When Am₂Bi (I4/mmm) is calculated with r2SCAN+rVV10, the energy above hull is 0.0 meV/atom, the cohesive energy is 3.37 eV/atom, the states at Fermi level is 0.55 per eV per atom, the unenhanced Sommerfeld coefficient is 3.87 mJ/(mol K²), the density is 11.96 g/cm³ and the formation energy with spin-orbit coupling is -0.716 eV/atom. We ran r²SCAN on Mg₈Pt₄B (Fd3̄m) and found that its energy above hull is 0.0 meV/atom, its cohesive energy is 3.98 eV/atom, its states at Fermi level is 0.20 per eV per atom, its unenhanced Sommerfeld coefficient is 6.2 mJ/(mol K²), its density is 7.14 g/cm³ and its formation energy with spin-orbit coupling is -0.682 eV/atom. We ran r²SCAN on V₃Ni₂Rh₃ (Immm) and found that its energy above hull is 50 meV/atom, its cohesive energy is 5.27 eV/atom, its states at Fermi level is 0.76 per eV per atom, its unenhanced Sommerfeld coefficient is 14.32 mJ/(mol K²) and its density is 9.44 g/cm³. When LaY₃Rh₄ (R3̄m) is calculated with r²SCAN, the energy above hull is 60 meV/atom, the cohesive energy is 5.56 eV/atom, the states at Fermi level is 0.62 per eV per atom, the unenhanced Sommerfeld coefficient is 11.60 mJ/(mol K²) and the density is 8.19 g/cm³. We ran r²SCAN on La2Pd3AgSi4 (P-4m2) and found that its energy above hull is 34 meV/atom, its cohesive energy is 4.98 eV/atom, its states at Fermi level is 0.39 per eV per atom, its unenhanced Sommerfeld coefficient is 9.2 mJ/(mol K²) and its density is 7.26 g/cm³. When Ti7NbN8 (Fm-3m) is calculated with r²SCAN, the energy above hull is 27 meV/atom, the cohesive energy is 6.69 eV/atom, the states at Fermi level is 0.40 per eV per atom, the unenhanced Sommerfeld coefficient is 14.9 mJ/(mol K²) and the density is 5.81 g/cm³. When Sc₂ZrSb₃ (I4/mmm) is calculated with r2SCAN+rVV10, the energy above hull is 33 meV/atom, the cohesive energy is 4.80 eV/atom, the states at Fermi level is 0.35 per eV per atom, the unenhanced Sommerfeld coefficient is 4.92 mJ/(mol K²), the density is 6.07 g/cm³ and the formation energy with spin-orbit coupling is -1.001 eV/atom. We ran r²SCAN on BaLaRhO₄ (I4mm) and found that its energy above hull is 26 meV/atom, its cohesive energy is 5.77 eV/atom, its states at Fermi level is 0.03 per eV per atom, its unenhanced Sommerfeld coefficient is 0.49 mJ/(mol K²) and its density is 7.22 g/cm³. We ran r²SCAN on BaCu₄As₃ (P4/mmm) and found that its energy above hull is 28 meV/atom, its cohesive energy is 3.66 eV/atom, its states at Fermi level is 0.41 per eV per atom, its unenhanced Sommerfeld coefficient is 7.68 mJ/(mol K²) and its density is 6.79 g/cm³. When Cs₂Zn₃GeAs₄ (C222) is calculated with r2SCAN+rVV10, the energy above hull is 0.0 meV/atom, the cohesive energy is 2.73 eV/atom, the states at Fermi level is 0.08 per eV per atom, the unenhanced Sommerfeld coefficient is 1.9 mJ/(mol K²) and the density is 5.41 g/cm³. We ran r²SCAN on SrCuSi2 (P21/m) and found that its energy above hull is 57 meV/atom, its cohesive energy is 4.14 eV/atom, its states at Fermi level is 0.25 per eV per atom, its unenhanced Sommerfeld coefficient is 2.36 mJ/(mol K²) and its density is 4.47 g/cm³. We ran r²SCAN on GdRuSi (P4/nmm) and found that its energy above hull is 0.0 meV/atom, its cohesive energy is 5.85 eV/atom, its states at Fermi level is 0.48 per eV per atom, its unenhanced Sommerfeld coefficient is 3.42 mJ/(mol K²) and its density is 8.08 g/cm³. We ran r²SCAN on CaLaNi₄Ge₂ (P6̄m2) and found that its energy above hull is 25 meV/atom, its cohesive energy is 4.55 eV/atom, its states at Fermi level is 0.58 per eV per atom, its unenhanced Sommerfeld coefficient is 10.88 mJ/(mol K²) and its density is 6.55 g/cm³. When Ca₃CuAl₃Ge₂ (P6̄2m) is calculated with r²SCAN, the energy above hull is 7 meV/atom, the cohesive energy is 3.72 eV/atom, the states at Fermi level is 0.19 per eV per atom, the unenhanced Sommerfeld coefficient is 4.05 mJ/(mol K²) and the density is 3.74 g/cm³. We ran r²SCAN on Mn₃Fe₉C₄ (P1) and found that its energy above hull is 147 meV/atom, its cohesive energy is 5.01 eV/atom, its states at Fermi level is 0.38 per eV per atom, its unenhanced Sommerfeld coefficient is 14.4 mJ/(mol K²) and its density is 7.48 g/cm³. We ran r²SCAN on Ba2Pt6GaAs (R-3m) and found that its energy above hull is 53 meV/atom, its cohesive energy is 5.16 eV/atom, its states at Fermi level is 0.42 per eV per atom, its unenhanced Sommerfeld coefficient is 9.9 mJ/(mol K²), its density is 12.06 g/cm³ and its formation energy with spin-orbit coupling is -0.727 eV/atom. We ran r²SCAN on LaY₅In₃ (P6₃/mcm) and found that its energy above hull is 10 meV/atom, its cohesive energy is 4.01 eV/atom, its states at Fermi level is 0.77 per eV per atom, its unenhanced Sommerfeld coefficient is 16.29 mJ/(mol K²) and its density is 5.90 g/cm³. When NiPtP (Pmn2₁) is calculated with r²SCAN, the energy above hull is 69 meV/atom, the cohesive energy is 5.02 eV/atom, the states at Fermi level is 0.37 per eV per atom, the unenhanced Sommerfeld coefficient is 2.64 mJ/(mol K²), the density is 11.67 g/cm³ and the formation energy with spin-orbit coupling is -0.429 eV/atom. When Y₂Rh₂Zn (C2/c) is calculated with r²SCAN, the energy above hull is 31 meV/atom, the cohesive energy is 4.90 eV/atom, the states at Fermi level is 0.51 per eV per atom, the unenhanced Sommerfeld coefficient is 6.05 mJ/(mol K²) and the density is 7.50 g/cm³. When ScRuPdSn (F4̄3m) is calculated with r²SCAN, the energy above hull is 57 meV/atom, the cohesive energy is 5.08 eV/atom, the states at Fermi level is 0.74 per eV per atom, the unenhanced Sommerfeld coefficient is 6.96 mJ/(mol K²), the density is 9.18 g/cm³ and the formation energy with spin-orbit coupling is -0.650 eV/atom. We ran r²SCAN on Sc5MgBi3 (P63/mcm) and found that its energy above hull is 109 meV/atom, its cohesive energy is 3.71 eV/atom, its states at Fermi level is 0.67 per eV per atom, its unenhanced Sommerfeld coefficient is 14.22 mJ/(mol K²), its density is 6.83 g/cm³ and its formation energy with spin-orbit coupling is -0.489 eV/atom. We ran r²SCAN on PrZn3 (Pnma) and found that its energy above hull is 15 meV/atom, its states at Fermi level is 0.62 per eV per atom, its unenhanced Sommerfeld coefficient is 5.84 mJ/(mol K²) and its density is 7.13 g/cm³. We ran r2SCAN+U on Ag₂NiPO₄ (Pmn2₁) and found that its energy above hull is 183 meV/atom, its states at Fermi level is 0.09 per eV per atom, its unenhanced Sommerfeld coefficient is 1.76 mJ/(mol K²) and its density is 5.86 g/cm³. We ran r²SCAN on KYbS₂ (R3̄m) and found that its energy above hull is 0.0 meV/atom, its cohesive energy is 4.13 eV/atom, its states at Fermi level is 0.48 per eV per atom, its unenhanced Sommerfeld coefficient is 4.48 mJ/(mol K²), its density is 4.54 g/cm³ and its formation energy with spin-orbit coupling is -1.963 eV/atom. We ran r2SCAN+rVV10 on La₄BiAsTe₂ (P2/m) and found that its energy above hull is 20 meV/atom, its cohesive energy is 5.17 eV/atom, its states at Fermi level is 0.47 per eV per atom, its unenhanced Sommerfeld coefficient is 8.80 mJ/(mol K²), its density is 6.81 g/cm³ and its formation energy with spin-orbit coupling is -1.726 eV/atom. We ran r²SCAN on Ba4Pd3 (R-3m) and found that its energy above hull is 41 meV/atom, its cohesive energy is 3.41 eV/atom, its states at Fermi level is 0.41 per eV per atom, its unenhanced Sommerfeld coefficient is 6.72 mJ/(mol K²) and its density is 6.20 g/cm³. When SrNiIrGe₂ (I4̄m2) is calculated with r²SCAN, the energy above hull is 34 meV/atom, the cohesive energy is 4.85 eV/atom, the states at Fermi level is 0.42 per eV per atom, the unenhanced Sommerfeld coefficient is 4.95 mJ/(mol K²), the density is 8.66 g/cm³ and the formation energy with spin-orbit coupling is -0.582 eV/atom. We ran r²SCAN on CaLaZn₄ (F4̄3m) and found that its energy above hull is 52 meV/atom, its cohesive energy is 2.29 eV/atom, its states at Fermi level is 0.43 per eV per atom, its unenhanced Sommerfeld coefficient is 6.12 mJ/(mol K²) and its density is 6.00 g/cm³. We ran r²SCAN on Ra₂MgRuO₆ (Fm3̄m) and found that its energy above hull is 21 meV/atom, its cohesive energy is 5.07 eV/atom, its states at Fermi level is 0.48 per eV per atom, its unenhanced Sommerfeld coefficient is 11.4 mJ/(mol K²), its density is 8.18 g/cm³ and its formation energy with spin-orbit coupling is -2.272 eV/atom. When Pt2Al (Pnma) is calculated with r²SCAN, the energy above hull is 0.0 meV/atom, the cohesive energy is 5.89 eV/atom, the states at Fermi level is 0.36 per eV per atom, the unenhanced Sommerfeld coefficient is 2.55 mJ/(mol K²), the density is 15.82 g/cm³ and the formation energy with spin-orbit coupling is -0.863 eV/atom. Experimentally, Pt2Al (Pmma) has a formation enthalpy of -264 kJ/mol, or -0.9121 eV/atom (quoted from the de Boer 1988 and Pretorius 1991 compilations). When LaCoGe (Pnma) is calculated with r²SCAN, the energy above hull is 107 meV/atom, the cohesive energy is 4.71 eV/atom, the states at Fermi level is 0.46 per eV per atom, the unenhanced Sommerfeld coefficient is 3.24 mJ/(mol K²) and the density is 7.61 g/cm³. When Rh₂Pt₂Cu (C2/m) is calculated with r²SCAN, the energy above hull is 46 meV/atom, the cohesive energy is 5.28 eV/atom, the states at Fermi level is 1.22 per eV per atom, the unenhanced Sommerfeld coefficient is 14.35 mJ/(mol K²), the density is 15.68 g/cm³ and the formation energy with spin-orbit coupling is -0.051 eV/atom.